Simulation summary

PET-OMat, harmonic, on a structure that the potential relaxed and DFT didn't predicts that tetragonal Nd-Zr-Ta compound NdZr3Ta2 (#129) has an upper-to-lower edge frequency ratio of the lowest phonon band gap (machine-learning potential, 1 if no gap) of 1, a zero-point vibrational energy (ZPVE) from a machine-learning interatomic potential of 18.3 meV atom⁻¹ and a MLIP vibrational entropy S_vib at 298 K of 273.6 J/(mol K).

r2SCAN predicts that cubic scandium tin boride (Sc3SnB) (#221) has an equilibrium volume at room temperature of 20.28 Å³/atom, a crystal density (300 K) of 4.33 g/cm³, a static bulk modulus B0 of 88 GPa, a 0 K bulk modulus of 86 GPa, a 300 K bulk modulus of 85 GPa and a heat capacity Cp at room temperature of 110.5 J/(mol K). In the lab, it shows a volume of 19.10 Å³/atom (diffraction).

r2SCAN gives tetragonal Mg-In compound MgIn11 (#123) an energy of cohesion of 2.36 eV/atom, a total DOS at the Fermi energy of 0.41 per eV per atom, an unenhanced Sommerfeld coefficient γ of 11.6 mJ/(mol K²) and a theoretical density of 6.95 g/cm³.

r2SCAN+rVV10 predicts that melt-quenched amorphous B-N-Si (26 at.% N and 21 at.% Si, balance B, density 2.115 g/cm³) (remark: a learned potential made the glass) has a phonon contribution to the entropy at room temperature of 1.27 k_B per atom and an E_ZPE of 114 meV atom⁻¹.

PBEsol+DMFT predicts that tetragonal niobium arsenide (NbAs) (#129) has a γ of 2.266 mJ/(mol K²). In experiments on NbAs (I41md), the Sommerfeld coefficient is 0.09 mJ/(mol K²) (below 7 K, by thermal relaxation calorimetry, on three single crystals together).

r2SCAN predicts that Ba2RhAuGe (P4/nmm) has a ΔE_hull of 64 meV atom⁻¹, an energy of cohesion of 4.08 eV/atom, a total DOS at the Fermi energy of 0.73 per eV per atom, an unenhanced Sommerfeld coefficient γ of 8.55 mJ/(mol K²), a theoretical density of 6.88 g/cm³ and a formation enthalpy with spin-orbit coupling of -0.710 eV/atom.

r2SCAN gives SrGaAl (P-6m2) a ΔE_hull of 0.0 meV atom⁻¹, an energy of cohesion of 3.20 eV/atom, a total DOS at the Fermi energy of 0.43 per eV per atom, an unenhanced Sommerfeld coefficient γ of 3.00 mJ/(mol K²) and a theoretical density of 3.81 g/cm³.

r2SCAN+U gives Cs4Co3F10 (P-1) a CV,m at 50 K of 134 J/(mol K), a CV,m at 100 K of 246 J/(mol K), a CV,m at 200 K of 350 J/(mol K), a CV,m at 298 K of 386 J/(mol K), a CV,m at 600 K of 413 J/(mol K) and a CV,m at 1000 K of 420 J/(mol K).